At the DD-r2SCANH with spin-orbit coupling level, GaLaBa2O5 (space group Ima2, #46) shows an E_g^dir − E_g (DD-r2SCANH) of 0.14 eV. According to a fit to the RPA's screening (on r2SCAN's bands), BiB2AsO6 (space group P21, #4) has an inverse range of the dielectric screening of 1.11 Å⁻¹. According to DFT (r2SCAN), cubic LuH2 has an average DOS within approximately ±0.2 eV of the Fermi level of 0.181 states/eV per atom, a Fermi velocity averaged over the Fermi surface of 7.697 10⁵ m/s, an unscreened plasma energy averaged over polarisation directions of 5.271 eV and a direction-averaged ρλ of 13.91 10⁻¹⁶ Ω m². According to a Pourbaix diagram (r2SCAN, with tabulated energies of ions and oxides), Al3Ba (space group I-4m2, #119) (pH: 7) has a Gibbs free energy relative to the stable Pourbaix phases at 0 V and pH 7 of 4.50 eV/atom and a fraction of non-O, non-H atoms dissolved or released as gas at pH 7 and 0 V of 25 %. When MnNiBi2O6 (C2) is measured, the Curie-Weiss temperature is 140 K (roughly, from the magnetic susceptibility, on a polycrystal). According to r2SCAN+U fit to orders, MnNiBi2O6 (space group R3, #146) has a magnon bandwidth from energy mapping of 104 meV, a Weiss constant from a fit to ordered spin states of 195 K and a spin wave stiffness coefficient from exchange constants fitted to spin configurations of 87 meV Å². Experimentally, Ba (Im-3m) at ambient pressure has a density of 3.65 g/cm³ (293 K). Experimentally, Ba (bcc, Im-3m) at ambient pressure has a = 5.02 Å (298 K). According to DFT (PBEsol), Ba (space group Im-3m) (at 3 GPa) has a unit-cell edge length a of 4.514 Å, a density of 4.960 g/cm^3, a nearest-neighbor distance averaged over all atoms of 3.909 Å, a smallest first-neighbour distance of barium of 3.909 Å, a distance from Ba to its farthest first-shell neighbor of 3.909 Å and a relative volume change of -20.80 %. At the DFT (r2SCAN) level, PtMg2Na (space group Fm-3m, #225) shows a density of 6.14 g/cm^3, an E_coh per atom of 2.97 eV/atom and a D(E_F) of 0.38 per eV per atom. At the r2SCAN+rVV10 level, BiCaBr2 (space group R-3m, #166) shows a density of 4.92 g/cm^3 and an E_coh per atom of 3.62 eV/atom. According to DFT (PBE), antiperovskite SnSr3O (space group Pm-3m, #221) has a computed band gap E_g of 0.00 eV. At the r2SCAN+rVV10 level, PdGeS (space group Pmn21) shows a magnetic moment per atom of 0.00 Bohr magnetons per atom. At the DFT (r2SCAN) level, TlOH (space group P213, #198) shows an electronic dielectric permittivity ε_el (r2SCAN meta-GGA) of 5.15. At the DFT (r2SCAN) level, AuKCs (space group Cmcm, #63) shows a width of the transparency window above the lowest plasmon of 0.00 eV, a hyperbolic bandwidth of 0.00 eV, a chroma √(a*² + b*²) of 11, a L* of 51, a color coordinate a* of 10 and a b* of 5. At the PET-OMAD-S (machine-learned potential) level, AuCu3-type Ga3Sc shows an arithmetic mean of the Voigt and Reuss shear moduli of 38.99 GPa, a Hill-averaged Young's modulus of 100.2 GPa, an elastic stiffness c11 of 134.2 GPa, an elastic stiffness c12 of 49.60 GPa, an elastic stiffness c44 of 36.92 GPa and a ν_H of 0.285. According to DFT (r2SCAN), AgF3 (space group R-3c, #167) has a density of 4.15 g/cm^3 and an energy above the lowest-energy combination of other phases of -37 meV per atom. At the DFT (PBE) level, PbCs4Se3 (space group Amm2, #38) shows a density of 4.32 g/cm^3, an energy above the lowest-energy combination of other phases of 45 meV per atom and an E_coh per atom of 2.62 eV/atom. According to Boltzmann equation in r2SCAN, tetragonal double perovskite TaYBa2O6 (temperature: 300) has a r²SCAN-calculated mean κ_ph at 300 K of 1.73 W/m·K, a lattice contribution to the thermal conductivity along the least conducting axis at 300 K, calculated by solving the BTE with the r²SCAN functional of 1.66 W/m·K, a ratio of maximum to minimum directional lattice thermal conductivity at 300 K from the Boltzmann transport equation with the r2SCAN functional of 1.12, an average relative linewidth ⟨Γ/ω⟩ at 300 K from the r2SCAN phonon Boltzmann equation of 7.0 % and a Wigner coherence term as a fraction of the total lattice thermal conductivity at 300 K (r2SCAN, Boltzmann transport) of 27 %. At the DFT (PBEsol) level, WMoC (space group P3m1) (on the lattice of HfMoC) shows a lowest Γ-point phonon frequency excluding acoustic modes (imaginary reported as negative) of 137.0 cm-1, a 300 K lattice-scattering resistivity in the basal plane of 24.42 μΩ-cm, a phonon-limited resistivity along the c axis at 300 K of 16.90 μΩ-cm, a dimensionless electron–phonon coupling λ_el-ph of 0.651 and an electronic MFP λ_e (T = 300 K) of 3.960 nm. According to PBEsol, from the optical spectrum, Li3Ge (space group Fm-3m, #225) (wavelength: 633, thickness: 10) has a free-carrier plasma energy of 5.96 eV. According to r2SCAN+U, HfCoF6 (space group P312, #149) has a density of 5.42 g/cm^3 and an energy above the lowest-energy combination of other phases of 27 meV per atom. At the DFT (r2SCAN) level, FeMn2Se4 (space group I-42m, #121) shows a maximum local magnetic moment of 3.93 Bohr magnetons, a net magnetization of 0.27 T, an unsigned degree of spin polarisation at E_F of 100 % and an energetic preference for ferromagnetism over the lowest-lying alternative ordering of -221 meV per magnetic atom. According to PBEsol+D3(BJ), Al3NP2 (space group P3m1, #156) (+0.8% biaxial strain in the (11-20) plane) has a total energy per atom referenced to zero strain of 1.352 meV per atom and a mean in-plane stress σ_∥ (positive = tensile) of 1.665 GPa. At the DFT (r2SCAN) level, Pb2GaMg6 (space group P-62m, #189) shows a mean atomic volume of 23.0 Å^3/atom. At the DFT (PBEsol) level, Rh2LiGe (space group Fm-3m, #225) shows a mean atomic volume of 12.4 Å^3/atom. According to DFT (PBEsol), MgHgS2 (space group R3m, #160) (remark: doubtful) has an average high-frequency dielectric constant of 6.919 and a long-wavelength refractive index n_∞ averaged over polarisation directions of 2.630.